LaCu5PO (P4/nmm, tetragonal); r2SCAN+rVV10; spin polarization of the current (negative for minority spin) 0.0 %; vF (rms) 5.26 10⁵ m/s; min. plasma freq. over all directions 0.91 eV; ρ0λ 22.1 10⁻¹⁶ Ω m²; ρλ along the best axis 15.6 10⁻¹⁶ Ω m²; resistivity × electron MFP, worst axis 137.7 10⁻¹⁶ Ω m²
Sn2SSe (R-3m, rhombohedral), R-3m-ordered, unlike-pair fraction 12%; PET-OMAD-S (machine-learned potential); volume per atom 25 Å^3/atom
InGaN2 (R3m, rhombohedral), [0001] axis strained uniaxially by +1%; PBEsol on HSE06 bands+SOC; isotropic average of the electron mobility at room temperature 2705 cm² V⁻¹ s⁻¹; electron mobility along the stress direction at room temperature 2946 cm² V⁻¹ s⁻¹; average μe perpendicular to the stress direction at room temperature 2584 cm² V⁻¹ s⁻¹; hole mobility μh at room temperature (averaged over directions) 83.85 cm² V⁻¹ s⁻¹; μp (∥ stress, 300 K) 33.10 cm² V⁻¹ s⁻¹; mean hole mobility transverse to the applied stress at room temperature 109.2 cm² V⁻¹ s⁻¹
Rb2O (P63/mmc); DFT (r2SCAN); volume per atom 24 Å^3/atom [expt.: Rb2O (Fm-3m): volume 25.52 Å³/atom (diffraction)]
Y2Cu2O5 (Pnn2, orthorhombic); DFT (r2SCAN) (remark: the magnetic order is undecided); magnetic moment per atom 0.0 Bohr magnetons per atom
NaSrNi2N2 (P4/mmm, tetragonal); DFT (r2SCAN); calculated band gap 0.0 eV
LiMn3N (Pm-3m, cubic); r2SCAN, from the Fermi surface; mean free-carrier plasma frequency ωpl 2.16 eV
MgCdTe2 (P-4m2, tetragonal); DFT (PBEsol); directional harmonic mean hole mass ⟨1/mh*⟩⁻¹ 0.277 m_e; Hill-averaged shear modulus GH 12.56 GPa; Hill-averaged Young's modulus 34.01 GPa; max. Γ phonon freq. (computed cell) 255.6 cm^-1; energy relative to the composition-weighted average of CdTe and MgTe in their F-43m forms 2.682 meV/atom; νH 0.353
V5S4 (I4/m, tetragonal); DFT-LDA; ρ_calc 5.33 g/cm³; density of states at the Fermi level 0.59 per eV per atom
IrRhCu2 (P3m1, trigonal); PET-OMat-S (machine-learned potential); Hill-averaged shear modulus GH 90.67 GPa; Hill-averaged Young's modulus 236.4 GPa; elastic modulus C11 367.9 GPa; elastic modulus C12 149.7 GPa; elastic modulus C13 115.8 GPa; elastic modulus C33 320.4 GPa
BeGeAs2 (R3m); PBE+rVV10L; calculated band gap 0.0 eV
Tl2CdThSe4 (P2/m, monoclinic); DFT (r2SCAN) (remark: without LO-TO splitting); top zone-centre optical mode 177 cm^-1
MgCuGa (Imma, orthorhombic); r2SCAN, for the best-conducting or the mean polarisation; lowest plasmon resonance energy (max-conductivity or avg. polarization) 14.01 eV
MnF3 (C2/c); r2SCAN+rVV10; ρ_calc 3.84 g/cm³; energy above the lowest-energy combination of other phases -91 meV/atom; crystal binding energy relative to isolated atoms 4.40 eV per atom [expt.: density 3.701 g/cm³ (monoclinic, VF3 type, powder, 291 K, X-ray diffraction), cohesive energy 4.12 eV per atom (heats of formation)]
Pb2HfTiO6 (Cm, monoclinic), neutral missing lead atom, cell size N_atoms = 30; DFT (PBE); average outward relaxation of the first-neighbor shell around the defect 0.225 Å; displacement d_max of the most displaced host atom 0.622 Å
AlTiTaO6 (P2); DFT (r2SCAN); crystal binding energy relative to isolated atoms 6.93 eV per atom
Cd2P2O7 (C2/m, monoclinic); DFT (r2SCAN) (remark: without LO-TO splitting); top zone-centre optical mode 1090 cm^-1
ZrSn3O8 (P2, monoclinic); DFT (r2SCAN); ρ_calc 6.61 g/cm³; energy above the lowest-energy combination of other phases 35 meV/atom; crystal binding energy relative to isolated atoms 5.49 eV per atom
ZrS (P4/nmm), +2.25% shear strain between [100] and [001]; GFN1-xTB (tight binding); calculated band gap 0.0 eV [expt.: unstrained ZrS (NaCl type, Fm-3m): band gap 0 eV (a metal, no gap)]
GaAl2P2Sb (P3m1, trigonal); DFT-LDA; lowest Γ-point phonon frequency excluding acoustic modes (imaginary reported as negative) 58.00 cm^-1
SbSeI (Pnma, orthorhombic); optB86b-vdW; calculated band gap 1.1 eV [expt.: band gap 1.7 eV (powder, diffuse reflectance)]
hexagonal delafossite CuScO2; DFT (PBEsol); volume per atom 13 Å^3/atom [expt.: volume 12.77 Å³/atom (100 K, diffraction)]
LuCu2Si2 (I4/mmm, tetragonal); DFT (r2SCAN); ρλ figure of merit for c-axis transport 18.78 10⁻¹⁶ Ω m²
Hf3MoC4 (R-3m, rhombohedral); DFT (r2SCAN); magnetic moment per atom 0.0 Bohr magnetons per atom
cooperite (PtS); hybrid DFT (HSE06); calculated band gap 1.7 eV [expt.: optical gap 0.8 eV (298 K)]
ThCo4B (P6/mmm), double counting: fixed, kelvin: 600; PBEsol+DMFT at 600 K with a fixed double counting, paramagnetic; DMFT gap in the paramagnetic phase 0.0 eV; correlation-induced mass enhancement calculated with DMFT 2.0; DMFT-calculated electronic heat capacity coefficient per f.u. 63.4 mJ/(mol K²); largest long-lived local moment along one axis in paramagnetic DMFT 1.0 μB; maximum root-mean-square z component of the instantaneous local moment in DMFT 1.63 μB
FeMoO4 (F-43m); DFT (PBE); volume per atom 26 Å^3/atom
LaThAsN4 (P21, monoclinic); r2SCAN+rVV10; volume per atom 16 Å^3/atom
CoFe2O4 (Imma, orthorhombic), transition: Curie; r2SCAN+U fit to orders, mean field; MFA Curie temperature from a fit to different magnetic orderings 936 K
Pd2MnSn (P4/mmm, tetragonal); DFT (PBE); magnetic moment per atom 0.0 Bohr magnetons per atom [expt.: Pd2MnSn (Fm-3m): saturation moment per atom 1.058 μB (saturation magnetisation)]
KGaSbH (P3m1, trigonal); DD-r2SCANH with spin-orbit coupling; Eg^dir − Eg (DD-r2SCANH) 0.00 eV
Bi2Se3 (C2/m, monoclinic); DFT (r2SCAN); magnetic moment per atom 0.0 Bohr magnetons per atom